Computed values

When ordered Hf0.5Zr0.5TaSi in I4mm is calculated with r2SCAN, the frequency of the lowest Γ-point optical mode (negative values denote imaginary frequencies) is 110.8 1/cm. We ran PET-MAD-S 1.6 (machine-learned potential) on ordered PbGe0.4Sn0.6 in Imm2 (remark: without LO-TO splitting) and found that its highest-frequency Γ mode without LO–TO splitting is 201 1/cm. When Ba4Sc2Cr4HfV2As2O8 in P4/mmm (double counting: following, bands: pbesol, kelvin: 600) is calculated with PBEsol+DMFT at 600 K, the magnetic-ion PDOS normalized to the total DOS at the poorer DMFT gap edge (0 when the gap is absent or determined by a wide band) is 0.00 %. We ran r2SCAN on C40 VSi2 in P6222 (remark: metallic, and in good metals electrons carry most of the heat) and found that its carrier thermal conductivity at 300 K according to the Wiedemann–Franz law is 15 W/(m·K), its K/μ is 1.16, its longitudinal sound velocity is 9.24 km/s, its S-wave velocity VS is 5.85 km/s, its Debye velocity is 6.44 km/s, its ΘD is 826 K and its minimum lattice thermal conductivity is 2.2 W/(m·K). When it is measured, the longitudinal speed of sound is 8.757 km/s (ultrasonic), the transverse speed of sound is 5.535 km/s (ultrasonic) and the Debye temperature is 665 K (calorimetric, low-temperature specific heat). When kiddcreekite Cu6SnWS8 is calculated with r2SCAN, the dimensionless Fröhlich coupling strength for electrons is 0.160, the electron polaron binding energy is 5.3 meV, the effective mass of the electron polaron is 0.22 m₀, the hole Fröhlich coupling constant is 0.374, the Eb (hole polaron) is 12 meV and the mean polar LO phonon energy is 33 meV. When Rb2LiLaCl6 in Fm-3m is calculated with HSE06, the calculated Eg (direct) is 6.38 eV and the calculated electronic band gap Eg with SOC included is 6.31 eV. We ran r²SCAN+U on FeAuF6 in R-3 and found that its modulus of the Fe atomic spin moment with SO coupling is 4.00 μ_B, its modulus of the Au atomic spin moment with SO coupling is 0.96 μ_B and its net spin moment with SOC is 3.06 μB per formula unit. When RuO4 in C2/c is calculated with rev-vdW-DF2, the median of the optical transition energies is 4.306 eV. We ran SevenNet-l3i5 (machine-learned potential) on SbB3P2As2 in P3m1 (lattice parameters set to AlB3P2As2 values) (remark: doubtful: it relaxed to a cell whose proportions differ from the given one's by over 8%) and found that its frequency of the lowest Γ-point optical mode (negative values denote imaginary frequencies) is 17.43 1/cm. When Bi2O2Se in I4/mmm (pressure: 10 GPa) is calculated with LDA, the atomic volume is 16.2 A^3/atom. In experiments on Bi2O2Se (I4/mmm) at ambient pressure, the volume is 18.49 Å³/atom (diffraction). When the H(i) defect in ordered Cd0.5Zn0.5Te in P-4m2 (in the growth limit that most favours this defect) is calculated with r²SCAN+rVV10 with HSE06 band edges, the ΔEf(q = +1) with the Fermi energy at the VBM is 1.19 eV and the ΔEf(q = -1) with the Fermi energy at the VBM is 3.11 eV. We ran HSE06 on the (101) surface of BiCuOSe in P4/nmm (ending in Se over CuO, from the bulk band edges) and found that its E_vac − E_CBM is 4.38 eV. When ordered NbVGe0.5Si0.5 in P4mm is calculated with r2SCAN, the K0 is 190 GPa. We ran r2SCAN on La3AgIn2 in P4/mmm and found that its imaginary dielectric function ε2 (interband only) at 0.5 eV is 32, its imaginary dielectric function ε2 (interband only) at 0.75 eV is 40, its imaginary dielectric function ε2 (interband only) at 1 eV is 41, its imaginary dielectric function ε2 (interband only) at 1.25 eV is 34, its imaginary dielectric function ε2 (interband only) at 1.5 eV is 26 and its imaginary dielectric function ε2 (interband only) at 2 eV is 21. We ran r2SCAN on Sr2Pd3CuGa4 in P-4m2 and found that its average Sr Bader charge is 1.41 e, its average Pd Bader charge is -0.98 e, its average Cu Bader charge is -0.36 e and its average Ga Bader charge is 0.12 e. When AgCuCdSiS4 in I-4 is calculated with r2SCAN (remark: signs depend on the cell's orientation), the nonlinear optical coefficient d31 is 7.46 pm/V and the nonlinear optical coefficient d14 is 4.91 pm/V. We ran TPSS on ZrNbRe2 in P4/mmm (+2.25% [100]/[001] shear strain) and found that its D(E) averaged from about 0.2 eV below to about 0.2 eV above EF is 0.600 states/eV per atom and its Fermi velocity averaged over the Fermi surface is 5.338 10⁵ m/s. When Cs2KSnF8 in P2/m is calculated with r2SCAN, the atomic volume is 21.2 A^3/atom. We ran r2SCAN on Cs3In3As2 in R-3m and found that its E_f is -0.23 eV atom⁻¹. We ran r²SCAN+rVV10 on ZnInSbTe in P3m1 and found that its magnetic moment per atom is 0.00 μB per atom. When LiLa2VO6 in P-1 is calculated with r2SCAN, the K/μ is 2.34, the longitudinal sound velocity is 5.63 km/s, the S-wave velocity VS is 2.94 km/s, the Debye velocity is 3.28 km/s, the ΘD is 406 K and the minimum lattice thermal conductivity is 1.1 W/(m·K). When Sc4SnC2Bi in P-6m2 is calculated with r2SCAN, the wavelength of the dip in reflectivity is 720 nm and the reflectance at the dip is 48 %. We ran MS-B86bl on Lu2N in P-3m1 and found that its atomic volume is 18.8 A^3/atom. When the Sb(In) defect in zinc-blende InSb (in the growth limit that most favours this defect) is calculated with r²SCAN+rVV10 with HSE06 band edges (remark: further charges may be stable), the defect formation enthalpy with the Fermi energy at midgap is 1.06 eV.